Computed values

crystal & space group & case & observed & functional & result \\
\hline
NpCl3F & No. 12 & - & - & r²SCAN+rVV10 & electron effective mass along b 3.3 mₑ; electron effective mass me* at 18° from a 7.2 mₑ; electron effective mass me* at 18° from the (001) normal 16 mₑ \\
HfTe5 (hafnium pentatelluride) & No. 63 & - & density = 6.858 g/cm³ (X-ray lattice constants) & r²SCAN+rVV10 & shear modulus 12.8 GPa; modulus of elasticity 32.9 GPa; Poisson's ratio ν 0.28; ρ 6.72 g/cm³; bulk modulus of elasticity 21.6 GPa; universal elastic anisotropy (AU) 11 \\
monoclinic Ba2CuSi2O7 & - & - & - & r²SCAN+U & heat of formation -2.89 eV per atom \\
RuRh3 & No. 221 & - & - & r2SCAN & interband contribution to ε2 at 3 eV 17; interband contribution to ε2 at 5 eV 3.8 \\
Pd3Pt4Al & No. 139 & - & - & r2SCAN & magnetization M 0.07 μB per atom \\
Hf8Pd3In & No. 123 & - & - & r2SCAN & interband contribution to ε2 at 3 eV 16; interband contribution to ε2 at 5 eV 11 \\
MgZn2SeTe2 & P3m1 & - & - & r2SCAN & calculated direct gap Eg,dir 1.067 eV \\
Sr2InPbP & No. 11 & - & - & r²SCAN+rVV10 & ħω_p 0.51 eV; rms Fermi velocity ⟨v_F²⟩^(1/2) 3.09 ×10⁵ m/s; resistivity–mean free path product (ρλ) 713 ×10⁻¹⁶ Ω m²; minimum plasma energy ħω_p 0.26 eV; largest intraband plasma frequency 0.79 eV; electrical resistivity times electron mean free path (ρ·λ) for transport along the best axis 363 ×10⁻¹⁶ Ω m² \\
VMoGaC & No. 186 & - & - & r2SCAN & interband contribution to ε2 at 3 eV 20; interband contribution to ε2 at 5 eV 12 \\
Rb2AgVS4 & No. 70 & - & a = 5.82, b = 13.359, c = 23.184 Å (diffraction, on the paper's own axes) & PBE & a-axis length 5.835 angstrom; unit cell dimension b 13.737 angstrom; cell parameter along the c axis 23.777 angstrom \\
CuAl3Ga2O8 & No. 44 & - & - & r2SCAN & volume per atom 9.6 Å³/atom \\
ZnSnGePAs & No. 1 & biaxially strained by +2% in the (001) plane, cell otherwise fixed & - & PET-OMAD-S (machine-learned potential) & strain energy Es 7.094 meV/atom; ⟨σ∥⟩ (tension positive) 2.530 GPa \\
TlBi2ScO6 & No. 146 & - & - & r2SCAN & m* of holes parallel to the (001) plane 2.9 mₑ; hole effective mass along the c axis 3.7 mₑ \\
Ti3GeO8 & C222 & - & - & HSE06 & calculated energy band gap 3.98 eV \\
LaRuIrB2 & F222 & - & - & Meep, on r²SCAN & wire-grid polarizer extinction ratio at 365 nm 33.6 dB; 365 nm transmittance as a wire-grid polarizer 64 % \\
CaSmCuO3Cl & No. 129 & - & - & r2SCAN & ⟨μ_spin(Cu)⟩ including induced moments 0.62 μ_B \\